Simulation summary

When orthorhombic Ir2Ru3V3 (Cmmm) is calculated with r²SCAN, the ρ is 12.82 g/cm^3, the cohesive energy Ec is 6.27 eV per atom and the DOS at the Fermi level is 0.56 per eV per atom.

When orthorhombic VAlCsF6 (Imma) is calculated with r2SCAN+U, the ρ is 4.04 g/cm^3 and the formation energy with respect to competing phases is -38 meV per atom.

As measured, BaSe (Fm-3m) has a density of 5.02 g/cm³ (B1) and a = 6.6 Å. When rock-salt barium selenide is calculated with PBEsol, the ρ is 5.113 g/cm^3, the mean nearest-neighbor separation is 3.275 Å, the lattice parameter a is 6.550 Å and the mean distance d_avg of the 6 nearest atoms from the Se site is 3.275 Å.

When Co2FeS6 (Pnnm) is calculated with PBE, the ρ is 4.80 g/cm^3, the formation energy with respect to competing phases is 24 meV per atom, the cohesive energy Ec is 4.11 eV per atom and the DOS at the Fermi level is 0.35 per eV per atom.

When tetragonal PtSrSi3 (I4mm) is calculated with PBE, the ρ is 6.49 g/cm^3, the formation energy with respect to competing phases is -62 meV per atom, the cohesive energy Ec is 4.82 eV per atom and the DOS at the Fermi level is 0.32 per eV per atom.

When CaUO4 (R-3m) is measured, the density is 7.45 g/cm³. When CaUO4 (R-3m) is calculated with r²SCAN, the ρ is 7.44 g/cm^3, the formation energy with respect to competing phases is -127 meV per atom and the cohesive energy Ec is 6.63 eV per atom.

When trigonal YbEuLi4O4 (P-3m1) is calculated with r²SCAN, the ρ is 6.30 g/cm^3, the formation energy with respect to competing phases is 72 meV per atom, the cohesive energy Ec is 4.55 eV per atom and the DOS at the Fermi level is 0.36 per eV per atom.

We ran r²SCAN on cubic AuLi3Te2 (Pn-3m) and found that its ρ is 5.63 g/cm^3, its formation energy with respect to competing phases is 64 meV per atom, its cohesive energy Ec is 2.97 eV per atom and its DOS at the Fermi level is 0.02 per eV per atom.

We ran r²SCAN on tetragonal URb4O5 (I4) and found that its ρ is 5.24 g/cm^3, its formation energy with respect to competing phases is 37 meV per atom and its cohesive energy Ec is 4.64 eV per atom.

When tetragonal CsI2 (P4/mmm) (spin-restricted) is calculated with r2SCAN+rVV10, the ρ is 3.97 g/cm^3, the cohesive energy Ec is 2.38 eV per atom and the DOS at the Fermi level is 0.154 per eV per atom.

When hexagonal InCd2Ni3 (P6/mmm) is calculated with r²SCAN, the ρ is 8.45 g/cm^3, the cohesive energy Ec is 3.12 eV per atom and the DOS at the Fermi level is 0.55 per eV per atom.

When Zr3Pt3In2Te (Imm2) is calculated with PBE, the ρ is 10.12 g/cm^3 and the cohesive energy Ec is 5.57 eV per atom.

When MnGeN2 (Pna21) is measured, the density is 5.15 g/cm³ (MgGeN2 type, orthorhombic, hydrostatic displacement in CCl4). When wurtzite-derived manganese germanium nitride is calculated with PBEsol, the ρ is 5.63 g/cm^3.

When triclinic Al2Si3O8(OH)2·H2O (P1) is calculated with r2SCAN+D4, the ρ is 2.65 g/cm^3 and the formation energy with respect to competing phases is 45 meV per atom.

In the lab, SnV3 (Pm-3n) shows a = 4.94 Å (cubic). When A15 SnV3 (Pm-3n) is calculated with PBEsol, the ρ is 7.665 g/cm^3, the mean nearest-neighbor separation is 2.522 Å, the lattice parameter a is 4.900 Å and the mean distance d_avg of the 12 nearest atoms from the Sn site is 2.739 Å.

When tetragonal Ca2BrClF2 (P4mm) is calculated with r2SCAN+rVV10, the ρ is 3.55 g/cm^3, the formation energy with respect to competing phases is 6 meV per atom and the cohesive energy Ec is 4.95 eV per atom.